According to r2SCAN, LaMgAu₄Zn₂ [R-3m] has an elastic constant (C11) of 150 GPa, an elastic constant (C12) of 76.3 GPa, an elastic constant (C13) of 68.0 GPa, an elastic constant (C33) of 113 GPa, an elastic constant (C44) of 27.7 GPa and an elastic constant (C14) of -14.9 GPa.
At the r2SCAN level, gallium (Ga) [Cmce] shows an elastic constant (C11) of 102 GPa, an elastic constant (C12) of 30.0 GPa, an elastic constant (C13) of 48.4 GPa, an elastic constant (C22) of 149 GPa, an elastic constant (C23) of 28.2 GPa and an elastic constant (C33) of 113 GPa.
At the r2SCAN level, V₄Mo₃Ru [Pmmm] shows an elastic constant (C11) of 445 GPa, an elastic constant (C12) of 150 GPa, an elastic constant (C13) of 143 GPa, an elastic constant (C22) of 378 GPa, an elastic constant (C23) of 216 GPa and an elastic constant (C33) of 386 GPa.
According to r2SCAN, barium vanadium sulfide (BaVS₃) [Cc] has an elastic constant (C46) of 0.7 GPa.
According to r2SCAN+rVV10, C₁₄H₈Ag₂N₈ [P-1] has an elastic constant (C45) of 0.9 GPa, an elastic constant (C46) of -1.2 GPa and an elastic constant (C56) of -0.5 GPa.
According to r2SCAN, SrCu₃P₂ [C2/m] has an elastic constant (C44) of 48.9 GPa, an elastic constant (C55) of 59.9 GPa, an elastic constant (C66) of 46.6 GPa, an elastic constant (C15) of -14.6 GPa and an elastic constant (C25) of 5.5 GPa.
According to r2SCAN+rVV10, Zr(NH3)F4 [P-1] has an elastic constant (C45) of -0.2 GPa, an elastic constant (C46) of 6.2 GPa and an elastic constant (C56) of -1.2 GPa.
At the r2SCAN level, K₂PdS₂ [Immm] shows an elastic constant (C44) of 14.4 GPa, an elastic constant (C55) of 10.4 GPa and an elastic constant (C66) of 26.2 GPa.
According to r2SCAN, WMo₃ [P2/m] has an elastic constant (C44) of 134 GPa, an elastic constant (C55) of 150 GPa, an elastic constant (C66) of 151 GPa, an elastic constant (C15) of 0.0 GPa, an elastic constant (C25) of 25.0 GPa and an elastic constant (C35) of -23.9 GPa.
At the r2SCAN level, Ba₂Co₂Ge₂C [P-1] shows an elastic constant (C11) of 127 GPa, an elastic constant (C12) of 39.8 GPa, an elastic constant (C13) of 34.1 GPa, an elastic constant (C22) of 134 GPa, an elastic constant (C23) of 27.8 GPa and an elastic constant (C33) of 63.4 GPa.
At the r2SCAN+U level, beta-MnTe₂O₅ shows an elastic constant (C44) of 24.3 GPa, an elastic constant (C55) of 45.7 GPa and an elastic constant (C66) of 30.3 GPa.
At the r2SCAN level, AgGaAl4S8 [P-42m] shows an elastic constant (C11) of 73.6 GPa, an elastic constant (C12) of 46.9 GPa, an elastic constant (C13) of 28.2 GPa, an elastic constant (C33) of 54.9 GPa, an elastic constant (C44) of 19.4 GPa and an elastic constant (C66) of 51.5 GPa.
According to r2SCAN, Sr₂P₄O₁₂·6H₂O [P-1] has an elastic constant (C11) of 52.8 GPa, an elastic constant (C12) of 28.6 GPa, an elastic constant (C13) of 28.1 GPa, an elastic constant (C22) of 88.9 GPa, an elastic constant (C23) of 30.0 GPa and an elastic constant (C33) of 91.8 GPa.
According to r2SCAN+rVV10, C₁₀H₁₁NO₄S [P-1] has an elastic constant (C11) of 13.2 GPa, an elastic constant (C12) of 11.0 GPa, an elastic constant (C13) of 4.7 GPa, an elastic constant (C22) of 22.6 GPa, an elastic constant (C23) of 3.7 GPa and an elastic constant (C33) of 15.4 GPa.
At the r2SCAN level, AgCuIn₂S₄ [I-42m] shows an elastic constant (C11) of 84.9 GPa, an elastic constant (C12) of 62.1 GPa, an elastic constant (C13) of 57.8 GPa, an elastic constant (C33) of 80.6 GPa, an elastic constant (C44) of 29.2 GPa and an elastic constant (C66) of 32.5 GPa.
At the r2SCAN+U level, spessartine garnet Mn₃Al₂Si₃O₁₂ shows an elastic constant (C11) of 309 GPa, an elastic constant (C12) of 113 GPa and an elastic constant (C44) of 93.1 GPa. In the lab, it shows a C11 of 309.5 GPa (spessartite, garnet, single crystal, 298 K, 95 mol% spessartite), a C12 of 114 GPa (295 K, Brillouin scattering) and a C44 of 95 GPa (295 K, Brillouin scattering).
According to r2SCAN+rVV10, Zr₂Te₄O₁₁Br₂ [P-1] has an elastic constant (C45) of -0.6 GPa, an elastic constant (C46) of 4.6 GPa and an elastic constant (C56) of 6.7 GPa.
At the r2SCAN level, sodium hexathiohypodiphosphate (Na₄P₂S₆) [C2/m] shows an elastic constant (C46) of 1.2 GPa.
According to r2SCAN+rVV10, Cu₂CdIn₂Se₅ [Cm] has an elastic constant (C11) of 99.1 GPa, an elastic constant (C12) of 36.5 GPa, an elastic constant (C13) of 50.2 GPa, an elastic constant (C22) of 97.1 GPa, an elastic constant (C23) of 51.9 GPa and an elastic constant (C33) of 82.8 GPa.
According to r2SCAN, Ca₆Ga₂N [Fm-3m] has an elastic constant (C11) of 35.6 GPa, an elastic constant (C12) of 35.0 GPa and an elastic constant (C44) of 33.4 GPa.
According to r2SCAN, NiZnGa₂ [Cmcm] has an elastic constant (C11) of 101 GPa, an elastic constant (C12) of 109 GPa, an elastic constant (C13) of 77.8 GPa, an elastic constant (C22) of 217 GPa, an elastic constant (C23) of 65.6 GPa and an elastic constant (C33) of 203 GPa.
At the r2SCAN level, Sc₄GaSe₂S [P2/m] shows an elastic constant (C44) of 67.7 GPa, an elastic constant (C55) of 65.9 GPa, an elastic constant (C66) of 54.7 GPa, an elastic constant (C15) of -15.2 GPa, an elastic constant (C25) of 20.6 GPa and an elastic constant (C35) of 2.1 GPa.
At the r2SCAN level, K₃Cr₁₁S₁₈ [C2/m] shows an elastic constant (C46) of -4.7 GPa.
According to r2SCAN, Sc₂Ti₂O₅S₂ [I4/mmm] has an elastic constant (C11) of 270 GPa, an elastic constant (C12) of 88.3 GPa, an elastic constant (C13) of 115 GPa, an elastic constant (C33) of 228 GPa, an elastic constant (C44) of 47.9 GPa and an elastic constant (C66) of 101 GPa.